Ti4Fe3Pd (space group P4/mmm) by DFT-r2SCAN → bandwidth of hyperbolic dispersion 0.00 eV, mean imaginary dielectric constant ε₂ due to interband transitions at wavelengths of 800 to 2500 nm 32
CsPdBr3 (space group C2/m), +4.5% biaxial strain in the (100) plane by DFT-PBEsol → lowest Γ-point phonon frequency excluding acoustic modes (imaginary reported as negative) 10.02 cm^-1
film of SiC(100) (F-43m) on Cu2CdSiTe4(001) (I-42m) by r2SCAN+rVV10 with HSE06 band edges → barrier height for holes going from SiC to Cu2CdSiTe4 -0.76 eV, barrier height for electrons going from Cu2CdSiTe4 to SiC 0.33 eV
ScPaCl6 (space group C2/m, #12) by r2SCAN+rVV10 → average electron effective mass 0.86 m_e
Sr2RhNbO6 (space group Fm-3m) by DFT-r2SCAN → K0 186 GPa
ZrNiCuSi2 (space group I-4m2, #119) by DFT (LDA) → mean atomic volume 13.3 Å3/atom
GdY17Ga6O36 (space group Cm, #8) by DFT-r2SCAN → mean atomic volume 13.3 Å3/atom
LaRh3–ZnO(10-10) interface by DFT-r2SCAN → interface energy E_int -1.00 J/m^2
ε-InSe (space group P-6m2) by r2SCAN+D3(BJ) (remark: doubtful: two programs disagree under rev-vdW-DF2) → κph ∥ c at 300 K 1.302 W/m-K; vs experimental value: InSe (R3m): thermal conductivity = 0.76 W/(m K) (along c, 295 K, time-domain thermoreflectance)
Pd2PtIn3 (space group P-3m1, #164) by DFT-r2SCAN → lowest Γ-point phonon frequency excluding acoustic modes (imaginary reported as negative) 44.37 cm^-1
Hg2SnSe4 (space group I-4, #82) by r2SCAN+rVV10 → K0 35 GPa
glassy Zn30.4Ga15.7O53.9 by r2SCAN+rVV10 (remark: a learned potential made the glass) → ε∞ 3.89, static dielectric constant 12.0
ScMgCo4B4(2 1 -2) surface (space group P21/m, #11), spin-restricted by DFT-r2SCAN → work function 4.44 eV
NiCuP (space group P4/nmm, #129) by DFT-r2SCAN → Cu–P nearest-neighbor distance 2.26 angstrom, Ni–P nearest-neighbor distance 2.28 angstrom
Mn5Pd6Sb (space group P2/m, #10) by DFT-r2SCAN → mean atomic volume 15.4 Å3/atom
La3Au8Sn3 (space group Immm, #71) by DFT-r2SCAN → CIE L* 83, a* (CIELAB colour) 1, b* 6, chroma in the CIE L*a*b* colour space 7